Crystal	Space group	System	Theory	Remark	Result	experiment
Sn2NaRbF6	R-3	-	HSE06	-	computed min. direct gap 4.61 eV	-
ZnSe	P4/nmm	-	HSE06+D3	-	E_f -0.64 eV atom⁻¹	ZnSe (F-43m): formation enthalpy = -163 kJ/mol (298 K)
NbTa3C4	Pm-3m	-	GGA-PBEsol	-	density 12.93 g/cc; average distance from each atom to its closest neighbor 2.222 Å; lattice parameter a 4.444 Å; average nearest-neighbor distance around Ta (CN = 6) 2.222 Å; average nearest-neighbor distance around Nb (CN = 6) 2.222 Å	-
TlC4Cl	P1	-	r²SCAN+rVV10	-	incompressibility 66 GPa	-
fluorite-type PtGa2	Fm-3m	-3% biaxial strain in the (110) plane, other dimensions held	PET-MAD-S 1.6 (machine-learned potential)	-	strain energy per atom 22.97 meV per atom; avg. in-plane stress (+ = tension) -7.760 GPa	-
altaite (PbTe)	-	-	GGA-PBE	-	magnetization M 0.00 Bohr magnetons per atom	-
Tb4N2Se3	C2/m	-	r²SCAN	-	density 7.18 g/cc; decomposition energy (negative if stable) -17 meV per atom	-
PdRb2F6	Fm-3m	-	LDA	-	mean atomic volume 15.3 A^3/atom	volume = 17.48 Å³/atom (diffraction)
AuPtLa	Imm2	-	r²SCAN+rVV10	-	E_f -0.96 eV atom⁻¹	-
YbGaGeH	P3m1	-	r²SCAN	-	E_f -0.53 eV atom⁻¹	-
BaCdTe2	I4/mcm	-	HSE06	-	computed band gap Eg 1.84 eV	-
O3-NaCoO2	R-3m	+1% biaxial strain in the (0001) plane	LDA	-	average electron effective mass 1.06 m_e	-
RbF	Fm-3m	(001) face, 16.4-Å-thick slab	HSE06@PBE	-	computed band gap Eg 6.80 eV	bulk RbF (NaCl structure, Fm-3m): band gap = 10.3 eV
Gd2Ca7O10	R-3m	-	r²SCAN	-	largest atom-resolved magnetic moment 6.79 μB; saturation magnetization 0.00 T; energy by which FM order is favored over the best competing order -4 meV per magnetic atom	-
LiKTe	P4/nmm	-	HSE06	-	computed minimum direct band gap 3.264 eV	-
SrK2C2O6	R-3m	lattice fixed to that of K2CaC2O6	r²SCAN	-	computed minimum direct band gap 4.808 eV	-
vacancy-ordered double perovskite PtRb2Br6	-	-	r²SCAN+rVV10	-	magnetization M 0.00 Bohr magnetons per atom	-
TaScO2F4	Amm2	-	an optimally tuned hybrid (PBE-based, with a spin-orbit correction)	-	offset of the lowest direct gap above the band gap, calculated with the optimally tuned hybrid 0.99 eV	-
NbBO4	I41/amd	-	an independent-particle absorption spectrum (r²SCAN, shifted to HSE06's gap)	-	α(589 nm) 0.00 per μm; Δn at 589 nm 0.068; computed blueshift of the optical absorption onset from the electronic band gap 0.21 eV	-
orthorhombic TlI	-	-	r²SCAN	-	E_f -0.87 eV atom⁻¹	formation enthalpy = -29.7 kcal/mol (298 K)
Sm3Ga5SiO14	P3	temperature: 300	r²SCAN	-	maximum directional lattice thermal conductivity at 300 K from the Boltzmann transport equation with r2SCAN 1.73 W/mK; κL (avg., isotopically pure, 300 K, r2SCAN-BTE) 1.27 W/mK; four-phonon scattering fraction for heat-carrying modes at 300 K from the Boltzmann transport equation with r2SCAN 26 %; Λ at κ_cum/κL = 0.5 (r2SCAN phonon BTE, 300 K) 3.0 nm; κ_lat along the a axis at 300 K from the phonon Boltzmann equation in r2SCAN 1.04 W/mK; component of the lattice thermal conductivity tensor along b at 300 K (DFT-r2SCAN, BTE) 1.04 W/mK	-
OsN4F3	Cc	-	r²SCAN	the magnetic order is undecided	magnetization M 0.00 Bohr magnetons per atom	-
IrTa	Pmma	-	r²SCAN	-	fraction of incident solar radiation absorbed by a flat surface 39 %; Q_LSP (−ε′/ε″) at 250 nm 0.07; 250 nm reflectivity 50 %; T_vis (daylight, 10 nm thick film) 21 %; polarised reflectance contrast ΔR at 250 nm 1 points	-
rocksalt BaS	-	(001) biaxial strain, ε = -1%	PW91	-	computed minimum direct band gap 2.288 eV	unstrained BaS (NaCl structure, Fm-3m): smallest direct gap = 3.94 eV (2 K, at X)
Cu3Mn2Si	P63/mmc	-	r²SCAN	-	mean atomic volume 12.8 A^3/atom	-
BiAg2TeI3	Amm2	-	r²SCAN+D4	-	density 6.35 g/cc	-
GaPdIrMg	F-43m	-	GGA-PBE	-	density 10.97 g/cc; decomposition energy (negative if stable) 10 meV per atom; cohesive energy 4.35 eV atom⁻¹; N(EF) 0.40 per eV per atom	-
AuCo3N	Pm-3m	double counting: fixed, kelvin: 600	PBEsol+DMFT at 600 K with a fixed double counting	-	DMFT magnetic-ion character of the band-edge states (lesser of the two edge values, 0 if there is no gap or a broad band defines it) 0.0 %; DMFT lasting moment m averaged over the Co sites 1.0 μB	-
TlBiSnS4	Pmma	-	r²SCAN	-	E_f -0.47 eV atom⁻¹	-
AuBr	P42/ncm	-	MACE-MPA-0+D3(BJ) (machine-learned potential)	-	lowest zone-center optical phonon frequency (negative if imaginary) 22.50 cm^-1	-
Cd3Sc2Ge3O12	Ia-3d	-	r²SCAN	-	mean atomic volume 12.1 A^3/atom	volume = 12.08 Å³/atom (diffraction)
antifluorite Li2O	-	-	PBE0@PBE	-	computed minimum direct band gap 7.587 eV	-